We ran hybrid DFT (HSE06) on orthorhombic manganese diboride [Cmmm, No. 65] (remark: not the ground state; doubtful: it relaxed to a cell whose proportions differ from the given one's by over 8%) and found that its net magnetic moment μ is 1.33 μB/atom. Experiment gives MnB2 (AlB2 type, P6/mmm) a saturation moment per atom of 0.0833 μB (bulk magnetic measurements).

When monoclinic La2Fe2Si2N [C2/m, No. 12] is calculated with DFT (r2SCAN), the largest site-resolved magnetic moment is 2.03 Bohr magnetons, the magnetisation μ0M is 0.00 T, the absolute value of the spin polarization at EF is 0.00 % and the FM stabilisation energy against the most favourable competing order is -199 meV per magnetic atom.

We ran DFT-PBEsol on orthorhombic Al2Se2Te [Immm, No. 71] and found that its polycrystalline shear modulus in the Voigt-Reuss-Hill approximation is 30.13 GPa, its polycrystalline Young's modulus (Hill) is 75.41 GPa, its polycrystalline Poisson's ratio ν (Hill average) is 0.251, its longitudinal sound velocity vl (polycrystalline) is 4.353 km s⁻¹, its speed of sound (shear waves, polycrystal) is 2.509 km s⁻¹ and its Debye temperature derived from elastic moduli is 289.4 K.

We ran DFT (r2SCAN) on hexagonal CeRhIn [P-62m, No. 189] and found that its 5d-projected electron count per Ce site in the occupied bands is 2.2, its cerium 5d band centre (filled states only, Fermi level at zero) is -2.26 eV, its 4f-projected electron count per Ce site in the occupied bands is 1.2, its cerium 4f band centre (filled states only, Fermi level at zero) is -0.32 eV, its 4d-projected electron count per Rh site in the occupied bands is 8.4 and its rhodium 4d band centre (filled states only, Fermi level at zero) is -2.23 eV.

We ran r2SCAN+D3(BJ)-ATM on orthorhombic InAl3PAs3 [Pmm2, No. 25] (uniaxial strain ∥ [010]: -3%) and found that its lowest zone-centre optic mode frequency (negative when imaginary) is 59.05 cm^-1, its orientationally averaged electronic relative permittivity εr,∞ is 8.630 and its directionally averaged long-wavelength refractive index is 2.938.

We ran hybrid DFT (HSE06) on HgZn4SSe4 [I-4m2] and found that its calculated band gap is 1.77 eV.

We ran r2SCAN+rVV10 on Ca(001) on ZrN(110) (rock salt structure) and found that its work of separation is 2.50 J/m², its W_adh (upper limit 2 × metal surface energy) is 1.10 J/m², its θc is 0 deg and its interfacial separation is 1.80 Å.

When ilmenite-type lithium metaarsenate [R-3, No. 148] (at a temperature of 300 K) is calculated with DFT (r2SCAN), the median heat-carrier speed in the least thermally conductive direction is 2.8 km s⁻¹ and the median heat-carrier lifetime in the least thermally conductive direction is 14 ps.

When rhombohedral Ni3InSnS2 [R-3m, No. 166] is calculated with r2SCAN+SOC, the density of states N(E) averaged over approximately EF ± 0.2 eV is 0.445 states/eV per atom.

We ran DFT (r2SCAN) on La2In3Al2 [C2/m] and found that its hyperbolic spectral bandwidth Δ(ħω) is 0.00 eV and its average interband dielectric loss factor ε″ over the 800–2500 nm band is 38.

When CsTlThBr6 [P-31c] is calculated with r2SCAN+rVV10, the magnitude of the Br quadrupole coupling constant is 63.5 MHz and the highest ν_NQR(Br) is 33.3 MHz.

When orthorhombic Ca5Pd6In [Immm, No. 71] is calculated with DFT (r2SCAN), the absorptive part of the interband relative permittivity at 3 eV is 5.4 and the absorptive part of the interband relative permittivity at 5 eV is 4.3.

When the Sn 3d core level of Y2Pt2Sn [C2/c] (reference: white tin, in space group 141) is calculated with DFT (r2SCAN), the core-electron binding energy (CEBE) measured from the Fermi level is 484.79 eV, the core-electron binding energy shift (ΔCEBE) is -0.11 eV, the core-level shift excluding final-state screening is -0.28 eV and the final-state relaxation component of ΔBE is 0.17 eV.

We ran DFT (r2SCAN) on tetragonal WIrNi2Ge2 [P4mm, No. 99] and found that its density of states N(E) averaged over approximately EF ± 0.2 eV is 0.704 states/eV per atom.

We ran r2SCAN+rVV10 with HSE06 band edges on a monoclinic SrSiO3(10-1)/hexagonal CdS(11-20) heterostructure and found that its valence band offset of the film with respect to the substrate is -2.12 eV and its conduction band offset of the film with respect to the substrate is 2.15 eV.

When cubic TiCoPtGa [F-43m, No. 216] is calculated with DFT (r2SCAN), the magnetisation μ0M is 0.42 T and the spin polarisation at the Fermi level is 92 %.

When tetragonal KCoO2 [P4/nmm, No. 129] is calculated with r2SCAN+U, the DOS effective mass md* of the conduction band is 6.9 mₑ, the conduction-band effective DOS at 300 K is 4.6e+20 cm⁻³, the energy difference from the first conduction band to the next with the same spin is 0.04 eV, the hole effective mass mh* is 1.7 mₑ, the valence-band density-of-states effective mass is 3.7 mₑ and the effective valence band density of states (300 K) is 1.8e+20 cm⁻³.

When trigonal CaSiTeO6 [P312, No. 149] is calculated with a hybrid's calculation of manganese's light (HSE06 ΔSCF on r2SCAN+U's structure, scaled to measurement), the Eem(Mn²⁺) is 2.479 eV.

When rhombohedral Y4Ru2Zn [R-3m, No. 166] is calculated with DFT (r2SCAN), the G-modulus is 27.3 GPa, the Young's modulus is 73.9 GPa, the Poisson's coefficient ν is 0.35, the calculated density is 6.49 g/cm^3, the inverse volume compressibility is 83.2 GPa and the AU is 0.96.

When tetragonal LaY5Ag4 [P4/mmm, No. 123] is calculated with DFT (r2SCAN), the enthalpy of formation is -0.24 eV/atom.

When non-crystalline IZO (Zn:In = 78:22) is calculated with r2SCAN+rVV10 (remark: a learned potential made the glass), the Cahill–Pohl κ_min at 300 K is 0.90 W m-1 K-1, the high-temperature limit of the Cahill-Pohl minimum thermal conductivity is 1.0 W m-1 K-1, the longitudinal acoustic velocity is 4.98 km s⁻¹ and the transverse sound velocity is 2.39 km s⁻¹.

When cubic Mg3CdTe4 [P-43m, No. 215] (under 4 GPa) is calculated with DFT-PBEsol, the lowest zone-centre optic mode frequency (negative when imaginary) is 24.84 cm^-1, the directionally averaged lattice thermal conductivity κL at 300 K is 1.551 W m-1 K-1 and the Tr(κL)/3 at 300 K with zero isotopic mass variance is 1.563 W m-1 K-1.

When tetragonal FeGa2Al [P-421m, No. 113] is calculated with DFT (r2SCAN), the calculated min. direct gap is 0.76 eV.

When rhombohedral Zr2Zn16Ga [R3m, No. 160] is calculated with DFT (r2SCAN), the volume-specific absorption cross-section σ_abs/V of a small sphere in H₂O (400–700 nm) is 8.3 μm²/μm³ and the volume-specific absorption cross-section σ_abs/V of a small sphere in H₂O (700–1350 nm) is 4.1 μm²/μm³.